At the DFT (r2SCAN) level, Hf$_2$Pt$_9$Al in P4/mmm, no. 123 shows a states at Fermi level with spin-orbit coupling of 0.35 per eV per atom and a cohesive energy with spin-orbit coupling of 6.15 eV/atom.

At the r2SCAN with HSE06 band edges level, Sm on Hf's site in Hf3SiO8 in I-42m (site 2a at 0 0 0) (remark: 4f levels left out) shows a transition level above valence band (0/-1) of 0.96 eV and a transition level below conduction band (0/-1) of 5.36 eV.

According to r2SCAN+U, Ba$_4$CaCu$_2$V$_4$F$_{28}$ in C2, no. 5 has an electrons per atom (filled shells, F 2p) of 5.7 and a band centre from the valence band top (filled shells, F 2p) of -4.78 eV.

According to r2SCAN+rVV10, Tl2ErCl5 in Pnma has a density of 5.85 g/cm³ and an energy above competing phases of -37 meV/atom.

At the DFT (r2SCAN) level, Co20Al3B6 in Fm-3m (at 600 K) shows a frequency below which heat is carried in 100 nm grains (50%) of 86 cm-1 and a frequency below which heat is carried in 100 nm grains (90%) of 187 cm-1.

According to r2SCAN+rVV10, BiInO$_2$ in P6$_3$/mmc, no. 194 has a bulk modulus of 130 GPa.

According to r2SCAN and r2SCAN+rVV10, Mg(AsF$_6$)$_2$ (magnesium hexafluoroarsenate) in P$\bar{1}$, no. 2 has a static dielectric constant of 4.0.

At the DFT (r2SCAN) level, Y$_5$Ir$_2$Au in I4/mcm, no. 140 shows a permittivity at 633 nm (ε1) of -3.1 and a permittivity at 633 nm (ε2) of 19.

According to DFT (r2SCAN), Ag$_3$MnCr$_2$Se$_6$ in C2/m, no. 12 has a volume of 20.0 Å³ per atom.

At the DFT (r2SCAN) level, Nb$_2$MoSn in P4$_2$/mmc, no. 131 shows a wavelength (dip in reflectance) of 600 nm and a reflectance (dip in reflectance) of 55 %.

As measured, unstrained SnSe2 (P-3m1) has a smallest direct gap of 1.62 eV (optical measurement). At the r2SCAN+D3(BJ) level, SnSe2 in R-3m (+1% uniaxial strain along [11-20]) shows a calculated smallest direct gap of 0.751 eV.

According to B3LYP, Na$_2$B$_8$O$_{13}$ (disodium octaborate) in P2$_1$/c, no. 14 has a lattice constant a of 8.652 Å, a lattice constant b of 18.042 Å, a lattice constant c of 6.617 Å and a cell angle β of 93.99 degrees.

According to DFT (PBEsol), Ba$_2$SnO$_2$Se$_2$ in P2$_1$/m, no. 11 has a volume of 23.9 Å³ per atom.

At the DFT (r2SCAN) level, TiCoPtAl in F$\bar{4}$3m, no. 216 shows an elastic constant (C11) of 260 GPa, an elastic constant (C12) of 153 GPa and an elastic constant (C44) of 129 GPa.

At the DFT (r2SCAN) level, Y$_2$Cu$_6$Zn in P$\bar{3}$m1, no. 164 shows an interband ε2 (3 eV) of 7.7 and an interband ε2 (5 eV) of 6.1.

According to DFT (r2SCAN), LaScO$_3$ (lanthanum scandate) in P6$_3$/mmc, no. 194 has an electrons per atom (filled shells, O 2p) of 4.9 and a band centre from the valence band top (filled shells, O 2p) of -1.59 eV.

At the r2SCAN+rVV10 level, La$_6$Ge$_2$AsS$_3$ in C2/m, no. 12 (remark: metallic, and in good metals electrons carry most of the heat) shows a bulk over shear modulus of 1.68, a longitudinal sound speed of 4.74 km/s, a transverse sound speed of 2.73 km/s, a mean sound speed of 3.03 km/s, a Debye temperature of 297 K and a minimum lattice thermal conductivity of 0.62 W/(m K).

According to DFT (r2SCAN), a neutral Mn vacancy in MnVSe3 in Pm (30-atom cell, from the pure elements) (remark: doubtful: it includes the strain energy of another functional's geometry) has a formation energy of 2.23 eV.

According to DFT (PBEsol), RaTiF6 in R-3m has an electron effective mass of 4.50 electron masses.

At the DFT (r2SCAN) level, La$_2$W$_2$Si$_2$C in C2/m, no. 12 shows a unscreened plasma energy of free electrons of 2.34 eV, a least unscreened plasma energy over polarisations of 2.16 eV, a lowest plasmon of 15.47 eV, a sunlight absorbed by an opaque piece of 50 %, a daylight through a 10 nm film of 26 % and a width of hyperbolic range of 0.00 eV.

According to HISS, YNpSb$_2$ in P4/mmm, no. 123 has a density of states within about 0.4 eV of the Fermi level of 0.095 states/eV per atom, a spin polarisation near the Fermi level of 26.27 % and a largest spin moment on one atom of 3.782 μB.

According to DFT (r2SCAN), La$_3$Ni$_7$Ga$_4$ in C2/m, no. 12 has a volume of 16.7 Å³ per atom.

At the r2SCAN+rVV10 level, Tl$_2$HgNpI$_6$ in R3, no. 146 shows a nearest neighbours (Np–I) of 2.98 Å, a nearest neighbours (Tl–I) of 3.42 Å and a nearest neighbours (Tl–Hg) of 3.48 Å.

According to DFT (r2SCAN), Ag$_2$PbO$_2$ (silver plumbite) in C2/c, no. 15 has a vibrational free energy (50 K) of 38 meV/atom, a vibrational free energy (100 K) of 32 meV/atom, a vibrational free energy (200 K) of 10 meV/atom, a vibrational free energy (298 K) of -22 meV/atom, a vibrational free energy (600 K) of -161 meV/atom and a vibrational free energy (1000 K) of -404 meV/atom.

According to DFT (r2SCAN), Cd$_4$MnSe$_2$Te$_3$ in Imm2, no. 44 (remark: not the ground state) has a lattice constant a of 4.500 Å, a lattice constant b of 4.501 Å, a lattice constant c of 31.52 Å, a density of 5.438 g/cm³ and a mean distance to the nearest neighbour of 2.725 Å.

At the DFT (r2SCAN) level, a configurationally random alloy of LaIn$_x$Sc$_{1-x}$O$_3$ (x = 0.75) in Pnma, no. 62 shows a mixing energy of 0.7 meV/atom, an interaction parameter of 0.019 eV per shared site, a density of 6.80 g/cm³ and a volume above Vegard's law of 0.0 %.

At the DFT (r2SCAN) level, AgZr2S4 in Fd-3m shows a field gradient Vzz (Ag) of 0.00 ×10²¹ V/m², a field gradient Vzz (Zr) of 1.07 ×10²¹ V/m², a field gradient's asymmetry (Zr) of 0.00, a quadrupole coupling size (Zr) of 4.57 MHz, a highest NQR line (Zr) of 1.37 MHz and a field gradient Vzz (S) of 2.34 ×10²¹ V/m².

At the DFT (r2SCAN) level, SrAl2As2 in P2/m shows a gap slope with pressure of -22.5 meV/GPa, a calculated gap slope with log volume of 1.30 eV, a calculated least direct gap slope with log volume of 0.75 eV and a hydrostatic bulk modulus of 57.5 GPa.

At the r2SCAN+U level, NiRhAsO$_6$ in P$\bar{3}$1c, no. 163 (at T = 300 K) shows a lattice thermal conductivity within one 100 nm grain (a) of 10 W/(m K), a lattice thermal conductivity within one 100 nm grain (b) of 10 W/(m K) and a lattice thermal conductivity within one 100 nm grain (c) of 5.4 W/(m K).

According to r2SCAN+rVV10, Y$_4$SiBiSe$_2$ in P2/m, no. 10 has a plasma frequency of 3.61 eV, a rms Fermi velocity of 7.20 ×10⁵ m/s, a resistivity times mean free path of 27.5 ×10⁻¹⁶ Ω m², a lowest plasma frequency of 3.39 eV, a highest plasma frequency of 3.76 eV and a resistivity times mean free path along best axis of 25.9 ×10⁻¹⁶ Ω m².

At the DFT (r2SCAN) level, Co$_4$Pt$_5$Cu in P4/mmm, no. 123 ((001) biaxial strain, ε = +3%) shows a density of states within about 0.2 eV of the Fermi level of 0.793 states/eV per atom, a spin polarisation near the Fermi level of -64.89 %, a largest spin moment on one atom of 2.237 μB, an orbital moment of the most magnetic element of 0.110 μB, an energy relative to the unstrained cell of 22.32 meV/atom and a mean in-plane stress, positive in tension of 7.602 GPa.

According to DFT (r2SCAN), KTlTiF$_6$ in P312, no. 149 has a mean Bader charge (K) of 0.91 e, a mean Bader charge (Tl) of 0.93 e, a mean Bader charge (Ti) of 2.54 e and a mean Bader charge (F) of -0.73 e.